Calculated properties

At the HSE06 level, a-SiTiON (30.8 at.% Si, 3 at.% Ti, 62.8 at.% O and 3.3 at.% N) (remark: a learned potential made the glass) shows a theoretical bandgap with tail states of 4.478 eV.

At the r2SCAN level, Fe2Rh3Ir3 intermetallic in Pmmm shows a DOS at the Fermi level (SOC included) of 0.86 per eV per atom and an atomisation energy per atom including spin-orbit effects of 5.62 eV atom⁻¹.

According to r²SCAN+rVV10, Ba6P2N in P21/c has a magnetization of 0.037 T.

According to r2SCAN, RhPt9In2 intermetallic in P4/mmm has a site-resolved magnetic moment (Rh) of 1.11 μ_B.

According to HSE06, the H_i defect in sodium palladium oxide Na2PdO2 in Immm has a (+1/0) donor level above the valence band of 1.74 eV, a donor ionization energy (+1/0) of 1.37 eV, an acceptor ionization energy (0/-1) of 2.30 eV and a (0/-1) acceptor level below the conduction band of 0.81 eV.

According to HSE06, the bismuth gold sulfide BiAuS2 in P1 has a theoretical band gap of 1.4 eV.

According to r2SCAN, Sc5AgIn6 intermetallic in Immm has a ΔEf of -0.5 eV atom⁻¹.

At the r²SCAN+rVV10 level, FrAcPo2 in R-3m shows a hole eff. mass (ab plane) of 0.58 m_0 and a hole eff. mass (c direction) of 2.5 m_0.

At the r2SCAN level, CePdZn in Pnma shows a ΔEf of -0.7 eV atom⁻¹.

According to PBEsol, the manganese cobalt telluride MnCo4Te6 in R-3 (-2% (0001) biaxial strain) (remark: not the ground state) has a relative change in the (0001) interplanar spacing of 2.474 %.

At the LDA (VWN) level, A15 Nb3Ir shows a density of states N(E) averaged over approximately EF ± 0.4 eV of 0.789 states/eV per atom.

At the TASK level, the Ga_W defect in barium tungsten oxide Ba3W2O9 in R-3c (1 out of 4) shows a total magnetization of the cell of 2.999 μ_B and a maximum site-projected spin moment of 0.600 μ_B.

According to r²SCAN + spin-orbit coupling, holes in Li2O in P42/mnm has a thermoelectric power at 600 K and a carrier density of 1e+18 cm⁻³ of 711 μV/K, a thermoelectric power at 600 K and a carrier density of 1e+19 cm⁻³ of 513 μV/K, a thermoelectric power at 600 K and a carrier density of 1e+20 cm⁻³ of 318 μV/K and a thermoelectric power at 600 K and a carrier density of 1e+21 cm⁻³ of 144 μV/K.

According to PBEsol, Be4SeO7 in R3 has a V/N of 8 Å^3/atom.

According to r2SCAN, VFe4Pd intermetallic in F-43m has an absorption cross section per particle volume (C_abs/V) for a small sphere immersed in water, 400 to 700 nm of 13 μm²/μm³ and an absorption cross section per particle volume (C_abs/V) for a small sphere immersed in water, 700 to 1350 nm of 3.8 μm²/μm³.

According to HSE06, ZrTiSe4 in P-1 has a ΔEf of -1.3 eV atom⁻¹.

According to r2SCAN, the (100) surface plane of iron boride Fe2B7 in Pbam (terminated by Fe over 3 B) has a perpendicular relaxation of the outermost iron atoms away from the slab's central plane of -0.27 Å.

At the r2SCAN level, the strontium zinc germanide SrZnGe in P63/mmc shows a shear modulus of 41.3 GPa, a modulus of elasticity of 97.8 GPa, a negative ratio of transverse to axial strain of 0.18, a density of 5.11 g/cm3, a B of 49.7 GPa and a universal elastic anisotropy index of 0.43.

According to r2SCAN, Cu3Ag intermetallic in P4/nmm has an a-axis resistivity at 300 K of 2.4 uOhm cm and a c-axis resistivity at 300 K of 2.6 uOhm cm.

At the r2SCAN level, ordered SrMg2.5Zn2.5 in Pmmm shows a bare conduction-electron plasma energy Ep of 5.36 eV, a lowest unscreened intraband plasma energy over electric-field directions of 4.68 eV, a lowest plasmon energy of 10.71 eV, a localized surface plasmon resonance quality factor −ε1/ε2 at 633 nm of 0.78, a total solar absorptance of an opaque surface of 30 % and a visible light transmittance of a 10 nm film of 24 %.

According to r2SCAN, Ba2Sc2Mg15 intermetallic in R-3m has a Ba 5d projected DOS at the Fermi level (states/eV per Ba atom) of 1.15 and a Sc 3d projected DOS at the Fermi level (states/eV per Sc atom) of 1.62.

According to r2SCAN, chalcopyrite AgGaS2 in I-42d has a heat capacity per unit mass at 300 K of 0.378 J/(g K).

In the lab, CdAl2S4 (I-4) shows a density of 3.06 g/cm³ (thiogallate) and a bulk modulus of 44.6 GPa (tetragonal). According to r2SCAN, defect chalcopyrite cadmium aluminum sulfide has a shear modulus of 23.3 GPa, a modulus of elasticity of 59.3 GPa, a negative ratio of transverse to axial strain of 0.27, a density of 3.07 g/cm3, a B of 43.9 GPa and a universal elastic anisotropy index of 1.2.

Experimentally, Fe3NiN (Pm-3m) has a saturation moment per atom of 1.43 μB (powder). At the r2SCAN level, Fe3NiN in Pm-3m shows a net magnetization of 1.8 μB per atom.